{"formula": "3R-MoS2", "sg": "R3m", "case": "+1% uniaxial strain along [1-100]", "xc": "PET-MAD-S 1.6+D3(BJ) (machine-learned potential)", "remark": "without LO-TO splitting", "top optical phonon [cm-1]": 437, "experimental value": "unstrained MoS2 (P63/mmc): highest zone-centre phonon = 470 cm⁻¹ (300 K, infrared reflectivity)"}
{"formula": "ZrTiPt2Si2", "sg": "P-4m2", "case": "-3% biaxial strain in the (001) plane", "xc": "PBEsol", "remark": "without LO-TO splitting", "top optical phonon [cm-1]": 350}
{"formula": "Ag3WO3F3", "sg": "R3, No. 146", "xc": "r2SCAN", "remark": "without LO-TO splitting", "top optical phonon [cm-1]": 885}
{"formula": "ordered Ga1.5In0.5S3", "sg": "R3, No. 146", "xc": "r2SCAN", "remark": "without LO-TO splitting", "top optical phonon [cm-1]": 364}
{"formula": "HfZrRuRh", "sg": "F-43m, No. 216", "xc": "PBEsol", "remark": "without LO-TO splitting", "top optical phonon [cm-1]": 199}
{"formula": "AuGaO2", "sg": "P6_3/mmc, No. 194", "xc": "r2SCAN", "remark": "without LO-TO splitting", "top optical phonon [cm-1]": 711}
{"formula": "Cd3In", "sg": "Pm-3m", "case": "+2.4% biaxial strain in the (001) plane, other dimensions held", "xc": "PBEsol", "remark": "without LO-TO splitting", "top optical phonon [cm-1]": 112}
{"formula": "Sn2SSe3", "sg": "Cm", "xc": "rVV10", "remark": "without LO-TO splitting", "top optical phonon [cm-1]": 327}